Computed values

We ran Boltzmann equation in r2SCAN on ZnIn2SnN4 (Pmn2_1, No. 31) and found that its fractional contribution of intermode tunnelling to κ_ph at T = 300 K from the phonon Boltzmann equation in r2SCAN is 0.0 %, its isotropic average of the lattice thermal conductivity at 300 K at the r2SCAN level is 46.2 W/(m·K), its highest-to-lowest directional ratio of lattice thermal conductivity κ_l at 300 K obtained by solving the BTE with r2SCAN force constants is 1.12, its lowest principal lattice thermal conductivity at 300 K from the phonon Boltzmann equation with r2SCAN force constants is 43.38 W/(m·K) and its mean ratio of phonon line width to phonon frequency at 300 K (DFT-BTE, r2SCAN) is 0.4 %.
We ran Boltzmann equation in r2SCAN on rhabdophane-type neodymium phosphate and found that its fractional contribution of intermode tunnelling to κ_ph at T = 300 K from the phonon Boltzmann equation in r2SCAN is 5 %, its isotropic average of the lattice thermal conductivity at 300 K at the r2SCAN level is 4.8 W/(m·K), its highest-to-lowest directional ratio of lattice thermal conductivity κ_l at 300 K obtained by solving the BTE with r2SCAN force constants is 1.80, its lowest principal lattice thermal conductivity at 300 K from the phonon Boltzmann equation with r2SCAN force constants is 3.78 W/(m·K) and its r2SCAN average phonon linewidth-to-frequency ratio at 300 K is 1.5 %. When NdPO4 (P21/c) is measured, the thermal conductivity is 3.05 W/(m K) (polycrystal, 298 K, from thermal diffusivity).